Calculated properties

crystal, space group, system, functional, remark, result, measured
YMg2, Pnma, -, DFT-r2SCAN, -, colour parameter L* 80; a* (CIELAB colour) 0.00; b* value 1; chroma in the CIE L*a*b* colour space 1, -
"amorphous aluminum-silicon-oxygen (25 at.% Al, 12.5 at.% Si and 62.5 at.% O)", -, "Co_Al, average over sites", DFT-HSE06, this method missed its lab check; a learned potential made the glass; HSE06 spreads holes too much in silica, "vertical defect level above Ev, charge state -2 to -1 3.93 eV; E_CBM − ε_vert(-2→-1) 1.81 eV", -
Pb2ZnSSe2, P-3m1, constrained to the Pb2SnSSe2 lattice, PET-OMat-S (machine-learned potential), -, lowest zone-center optical phonon frequency (negative if imaginary) -81.68 cm⁻¹, -
ZnIn2Te4, P-42m, -, r²SCAN+rVV10 and r²SCAN, -, Raman shift Δν̃ of the most intense peak 109 cm⁻¹; area % of the strongest Raman peak 35; scattering efficiency per unit path length and solid angle of the strongest Raman peak 9400 ×10⁻⁹ per cm per sr; total Raman scattering efficiency S 27000 ×10⁻⁹ per cm per sr; mean optical dielectric constant 8.79, -
Ba3RuO6, P21/c, -, DFT-r2SCAN, -, me* 5.90 m_0, -
FePS, P21/c, "H_i, at the allowed chemical potentials that minimize its formation energy", r²SCAN with HSE06 band edges, -, charge-state +1 formation energy (EF at the VB maximum) 0.75 eV; charge-state 0 formation energy (EF at the VB maximum) 1.84 eV; charge-state -1 formation energy (EF at the VB maximum) 3.14 eV, -
PdCrO2, R-3m, "(10-11) surface plane, terminated by a half-occupied layer of O, with a half-occupied layer of Cr, a half-occupied layer of O, a half-occupied layer of Pd and O beneath", DFT-r2SCAN, -, electron work function 5.35 eV, -
La2Pt3AlGe4, P-4m2, -, DFT-r2SCAN, -, nearest-neighbour bond length d(Pt–Ge) 2.49 angstrom; nearest-neighbour bond length d(Al–Ge) 2.61 angstrom; nearest-neighbour bond length d(La–Ge) 3.28 angstrom, -
Na6TeO6, P21/c, -, DD-r²SCANH with spin-orbit coupling, -, calculated band gap Eg 5.55 eV, -
AgHg2GaSe4, I-42m, -, DFT-PBEsol, -, lowest zone-center optical phonon frequency (negative if imaginary) 21.84 cm⁻¹, -
LaRh3In2, P6/mmm, -, DFT-r2SCAN, -, "plasma frequency 4.78 eV; Fermi-surface rms average of vF 5.60 ×10⁵ m/s; bulk resistivity × electron mean free path 13.4 ×10⁻¹⁶ Ω m²; lowest Drude plasma frequency 3.66 eV; ωp,max 6.46 eV; figure of merit ρλ along the optimal transport axis 7.83 ×10⁻¹⁶ Ω m²", -
LiPaNpO6, P-31c, -, DFT-r2SCAN, -, occupation n_6d per Pa atom 1.5; normalized first moment of the occupied Pa 6d projected density of states about the VBM -3.46 eV; occupation n_5f per Pa atom 1.4; normalized first moment of the occupied Pa 5f projected density of states about the VBM -2.21 eV; occupation n_6d per Np atom 1.6; normalized first moment of the occupied Np 6d projected density of states about the VBM -3.66 eV, -
Y15MoPt16P16, Fmm2, -, DFT-r2SCAN, -, volume 18.8 Å^3/atom, -
zinc-blende GaP, F-43m, "diffusion of interstitial W, net charge 0", DFT-HSE06, "If the spin changes on the way, to 2 unpaired electrons, the barrier in r2SCAN in the smaller cell could be as low as 2.00 eV; If the spin changes on the way, to 4 unpaired electrons, the barrier in r2SCAN could be as low as 1.76 eV; If the spin changes on the way, to 4 unpaired electrons, the barrier in HSE06 could be as low as 1.84 eV", E_mig for 3D diffusion 2.35 eV, -
ScPtAl2, Cmcm, -, DFT-r2SCAN, -, volume-normalised absorption cross-section of a small spherical particle in water over 400–700 nm 18 μm²/μm³; volume-normalised absorption cross-section of a small spherical particle in water over 700–1350 nm 5.0 μm²/μm³, -
RbFeMo2O8, P-3m1, -, PBE+D3, D3 may have made this false, formation energy -1.88 eV per atom, -
KBrF4, I4/mcm, -, DFT-r2SCAN, -, rms thermal displacement of K atoms parallel to c at 298 K 0.156 angstrom; 298 K rms displacement ⟨u_⊥c²⟩^(1/2) of potassium atoms 0.158 angstrom; rms thermal displacement of Br atoms parallel to c at 298 K 0.135 angstrom; 298 K rms displacement ⟨u_⊥c²⟩^(1/2) of bromine atoms 0.137 angstrom; rms thermal displacement of F atoms parallel to c at 298 K 0.173 angstrom; 298 K rms displacement ⟨u_⊥c²⟩^(1/2) of fluorine atoms 0.185 angstrom, -
CuSeO3·2H2O, P212121, -, DFT-r2SCAN, -, rms displacement of Cu along the a axis at 298 K 0.104 angstrom; rms vibrational amplitude of Cu in the b direction at 298 K 0.096 angstrom; rms thermal displacement of Cu atoms parallel to c at 298 K 0.108 angstrom; rms displacement of H along the a axis at 298 K 0.173 angstrom; rms vibrational amplitude of H in the b direction at 298 K 0.163 angstrom; rms thermal displacement of H atoms parallel to c at 298 K 0.183 angstrom, -
Sc4PdAgZn2, R-3m, "(11-20) surface, ending in Sc4PdAgZn2 over Sc4PdAgZn2", DFT-r2SCAN, -, electron work function 3.73 eV, -
Bi2O2S, Pnnm, Ti on Bi's site, "r²SCAN, against HSE06's band edges", -, deepest defect level measured from the nearest band edge 0.59 eV, -
wurtz-kesterite Li2ZnSnSe4, -, -, r²SCAN+rVV10, -, volume 24.4 Å^3/atom, "volume = 24.45 Å³/atom (296 K, diffraction)"
brannerite-type MgV2O6, -, "F_O, 4i site at (0.35, 0, 0.89), under the growth conditions most favorable for the defect", r²SCAN with HSE06 band edges, -, defect formation energy at mid-gap -0.03 eV, -
YScTi, P63/mmc, -, "r²SCAN, from the Fermi surface", -, mean plasma energy ħω_p 1.65 eV, -
Ni3Rh7, C2/m, -, DFT-r2SCAN, -, magnetic polarization J 0.57 T; spin polarization at EF -16 %, -
Na2MoF5, C2/c, -, DFT-HSE06, -, max. abs. magnetic moment per Mo atom (within atomic spheres) 1.72 μB, -
Ca2PdSb, P21/m, -, r²SCAN+rVV10, -, mean atoms-in-molecules (AIM) charge on Ca 1.37 e; mean atoms-in-molecules (AIM) charge on Pd -1.36 e; mean atoms-in-molecules (AIM) charge on Sb -1.38 e, -
C8H14ClGaN6S2, P-1, "V_N, chemical potentials from equilibrium with the compound's decomposition products, position 2i, (x, y, z) = (0.2, 0.93, 0.91)", r²SCAN+rVV10 with HSE06 band edges, -, charge-state +1 formation energy (EF at the VB maximum) -0.18 eV; charge-state 0 formation energy (EF at the VB maximum) 0.46 eV; charge-state -1 formation energy (EF at the VB maximum) 3.29 eV, -
Ti2NbAs2, P4/mbm, -, DFT-r2SCAN, -, main component Vzz of the EFG tensor at Ti 2.88 ×10²¹ V/m²; asymmetry parameter of the electric field gradient at Ti 0.42; magnitude of e²qQ/h at the Ti site 17.2 MHz; Ti NQR frequency ν_NQR (highest line) 3.63 MHz; main component Vzz of the EFG tensor at Nb -4.59 ×10²¹ V/m²; asymmetry parameter of the electric field gradient at Nb 0.00, -
SrO2, Cmcm, -, DFT-HSE06, -, calculated widest gap in the density of states around EF 4.446 eV; calculated occupied-unoccupied gap 4.446 eV, -
LaScRhSi2, I-4m2, -, DFT-r2SCAN, -, nearest-neighbour Si–Si distance 2.44 angstrom; nearest-neighbour bond length d(Rh–Si) 2.62 angstrom; nearest-neighbour bond length d(Sc–Si) 2.62 angstrom; nearest-neighbour bond length d(La–Si) 3.21 angstrom, -
Ni2In-type Zr2Al, -, -, DFT-r2SCAN, -, intensity reflection coefficient at 450 nm 54 %; intensity reflection coefficient at 550 nm 52 %; intensity reflection coefficient at 633 nm 50 %; intensity reflection coefficient at 650 nm 49 %, -
Ca3Sc, Pbcm, -, DFT-r2SCAN, -, net magnetic moment μ 0.16 μ_B/atom, -